Simulation summary

We ran r²SCAN on the La_Al defect in a-Al0.25Si0.125O0.625 (mean over sites, Fermi level at the valence band's top, against double hcp La and fcc Al) (remark: the same calculation in HSE06 failed its lab check; a learned potential made the glass) and found that its defect formation energy (q = +1) is -0.63 eV, its defect formation energy (q = 0) is -0.77 eV and its defect formation energy (q = -1) is 3.72 eV.

We ran GGA-PBEsol on AuMgAs (space group P63mc, No. 186) and found that its formation energy per atom is -0.35 eV/atom.

We ran r²SCAN on MoW5 (space group Cmmm, No. 65) and found that its 11 component of the elastic stiffness tensor in Voigt notation is 513 GPa, its 12 component of the elastic stiffness tensor in Voigt notation is 227 GPa, its 13 component of the elastic stiffness tensor in Voigt notation is 197 GPa, its 22 component of the elastic stiffness tensor in Voigt notation is 516 GPa, its 23 component of the elastic stiffness tensor in Voigt notation is 194 GPa and its 33 component of the elastic stiffness tensor in Voigt notation is 545 GPa.

We ran r²SCAN on In2AuNi (space group P-3m1, No. 164) and found that its Vzz at the Ni nucleus is -3.28 ×10²¹ V/m², its asymmetry parameter η of the Ni EFG tensor is 0.00, its magnitude of CQ(Ni) is 12.8 MHz, its max. NQR freq. (Ni) is 6.42 MHz, its Vzz at the In nucleus is 11.6 ×10²¹ V/m² and its asymmetry parameter η of the In EFG tensor is 0.00.

We ran r2SCAN+rVV10 on monolayer ZrS3 on Pt(111) and found that its ideal work of separation (unrelaxed) is 1.07 J/m², its height of the monolayer above the substrate surface is 2.42 angstrom, its WF of the contact is 5.85 eV and its vacuum level shift on adding the 2D layer is -1.01 eV.

We ran HSE on HgCd4S5 (space group R3m) and found that its mean atomic volume is 25.6 A^3/atom.

When Rb2Hg7 (space group P-3m1) is calculated with PBEsol with spin–orbit coupling, the temperature coefficient of resistivity at 300 K is 0.34 % per K, the 77 K resistivity is 13 micro-ohm cm, the 8 nm wire resistivity at 300 K along the best of three axes is 73 micro-ohm cm, the electronic mean free path λ at T = 300 K weighted by contribution to the current is 4.7 nm, the τ_Drude (300 K) is 5.8 fs and the Wiedemann–Franz electronic thermal conductivity at 300 K is 14 W/(m K).

When Ba2TeSe (space group Pmmn) is calculated with r²SCAN, the electronic band gap at the r2SCAN level without SOC is 2.02 eV.

When Sc5Ga3Al (space group P63/mcm) is calculated with r²SCAN, the total magnetic moment per atom is 0.08 μB/atom.

When interstitial Si in breyite (CaSiO3) (space group P-1) is calculated with r2SCAN with HSE06 band edges, the zero-phonon line for hole capture in charge state 0 is 4.10 eV, the relaxation energy for hole capture in charge state 0 is 1.73 eV, the mean energy of the phonons coupled to hole capture by a centre of charge 0 is 58 meV, the classical barrier ΔEb for non-radiative hole capture in the 0 charge state is 0.82 eV, the PL peak position for radiative hole capture by the 0 charge state is 2.38 eV and the emission linewidth at 300 K for hole capture by the 0 charge state is 0.83 eV.

We ran HSE on FeVO4 (ferric vanadate) (space group P-1, No. 2) and found that its calculated direct band gap is 3.53 eV. Measurements on FeVO4 (phase I, P-1) find a band gap of 2.1 eV.

When the (10-1) surface of SnRuTe (space group P21/c) (ending in Sn over Te, from the bulk band edges) is calculated with r²SCAN, the surface electron affinity is 4.39 eV.

When Zn2AgCaF8 (space group I-4m2, No. 119) is calculated with r²SCAN, the energy separation to the next valence band of the same spin is 0.23 eV.

We ran r²SCAN on Co3MnY2 (space group P63/mmc, No. 194) and found that its interband ε2 at 3 eV is 12 and its interband ε2 at 5 eV is 6.0.

When Y3SiO (space group Pnma, No. 62) is calculated with r²SCAN, the saturation magnetic polarisation Js is 0.11 T and the degree of spin polarisation at the Fermi energy is 24 %.

When the O_Sb defect in AlIn2Sb3 (space group I-4m2, No. 119) (site 4f at 0 0.5 0.58, in the growth that favours it most) is calculated with r2SCAN+rVV10 with HSE06 band edges, the formation energy in the +1 charge state with the Fermi level at the valence band maximum is 3.04 eV, the formation energy in the 0 charge state with the Fermi level at the valence band maximum is 3.51 eV, the formation energy in the -1 charge state with the Fermi level at the valence band maximum is 3.58 eV, the formation energy in the -2 charge state with the Fermi level at the valence band maximum is 4.71 eV and the formation energy in the -3 charge state with the Fermi level at the valence band maximum is 5.60 eV.

We ran r²SCAN on a (101)-oriented surface of SnAuNb2 (space group I4/mmm, No. 139) (top layer a half-occupied layer of Sn, then Nb) and found that its outward displacement of the outermost Sn atoms relative to the slab centre is -0.04 angstrom.

We ran r²SCAN on amorphous W71Zr29 (remark: a learned potential made the glass) and found that its mass density ρm is 14.239 g/cc, its average number of nearest neighbors per atom is 12.71, its mean nearest-neighbour bond distance is 2.984 angstrom and its energy of formation is 0.305 eV/atom.

We ran r²SCAN on hcp elemental silver and found that its interband ε2 at 0.5 eV is 0.01, its interband ε2 at 0.75 eV is 0.03, its interband ε2 at 1 eV is 0.05, its interband ε2 at 1.25 eV is 0.15, its interband ε2 at 1.5 eV is 1.1 and its interband ε2 at 2 eV is 1.8.

When V5Li4O10 (space group P1, No. 1) is calculated with r2SCAN+U, the effective mass of holes at an angle of 22° to [1−1−1] is 40 m_0.

When ThPtSn (space group F-43m) is calculated with r²SCAN, the αh is 0.094, the h⁺ polaron binding energy is 1.4 meV, the h⁺ polaron eff. mass is 0.49 m_0 and the mean longitudinal optical phonon energy is 15 meV.

When ZrSeS on Mo0.5W0.5Se2 is calculated with r2SCAN+rVV10, the adhesion energy is 15.58 meV Å⁻², the vdW gap width is 3.40 angstrom and the interfacial dipole shift is 0.092 eV.

We ran r2SCAN+rVV10 with HSE06 band edges on Pt (111) (Fm-3m) on an AlInN2 (010) (Pmc21) [wurtzite (10-10)] substrate (remark: this method failed a lab check: a barrier's change between two metals on one substrate) and found that its Schottky barrier height for electrons is 1.08 eV and its Schottky barrier height for holes is 1.43 eV.

When NpGaPbO5 (space group C2/c, No. 15) is calculated with r²SCAN, the mh at 11° to the (001) plane normal is 4.2 m_0, the b-axis hole effective mass is 16 m_0 and the mh* (11° from a) is 21 m_0.

We ran r²SCAN on Pu3HgNa4S8 (space group R-3m, No. 166) and found that its saturation magnetic polarisation Js is 0.44 T and its degree of spin polarisation at the Fermi energy is 100 %.

When a (110)-oriented surface of Rh4VMg3 (space group P4/mmm, No. 123) (4.3 Å film) is calculated with PBEsol+DMFT, the calculated bandgap energy is 0.00 eV.

We ran r2SCAN+rVV10 with HSE06 band edges on Fe (110)/baddeleyite-type HfO2 (111) and found that its Schottky barrier height for electrons is 1.61 eV.

We ran r²SCAN on Zn2NbHf2 (space group C2/m, No. 12) and found that its Hf 5d PDOS at EF (states/eV/Hf atom) is 0.77, its Nb 4d PDOS at EF (states/eV/Nb atom) is 1.09 and its Zn 3d PDOS at EF (states/eV/Zn atom) is 0.014.

When AlZrHf5As2 (space group Amm2, No. 38) is calculated with DFT-LDA (remark: doubtful: it includes the strain energy of another functional's geometry), the formation energy per atom is -0.65 eV/atom.

When the 121Sb Mössbauer effect in Sn3Ni12Sb (space group P4/mmm, No. 123) is calculated with r²SCAN, the Sb Mössbauer shift δ (w.r.t. InSb) is 2.90 mm/s, the Mössbauer quadrupole coupling of antimony is -0.16 mm/s, the Vzz at the Sb nucleus is 0.37 ×10²¹ V/m² and the asymmetry parameter η of the Sb EFG tensor is 0.00.

We ran r²SCAN on L12 CoNi3 (+1.6% biaxial strain in the (001) plane) (remark: doubtful: the cells may be in different spin or electronic states, so their differences needn't come from the stated change) and found that its D(E) averaged from about 0.2 eV below to about 0.2 eV above EF is 1.113 states/eV per atom, its ⟨vF⟩ is 2.795 10⁵ m/s, its spin polarization near the Fermi level is -76.09 %, its highest spin moment of any atom is 2.050 μB, its energy relative to the unstrained structure is 0.112 meV/atom and its average of the two in-plane principal stresses (tension taken as positive) is 0.400 GPa. Measurements on unstrained CoNi3 (alloy, Fm-3m) find an ordered moment of 1.9 μB (for Co, neutron diffuse scattering).

We ran r2SCAN+rVV10 shifted to the HSE06 gap on HoLaTl2S4 (space group P2/m, No. 10) and found that its long-wavelength limit of the optical refractive index n∞ is 2.57, its clamped-ion dielectric permittivity ε(∞) is 6.60, its refractive index at 589 nm is 2.76, its long-wavelength birefringence is 0.048, its 589 nm birefringence is 0.063 and its threshold energy for direct absorption of 1 per micrometer is 3.15 eV.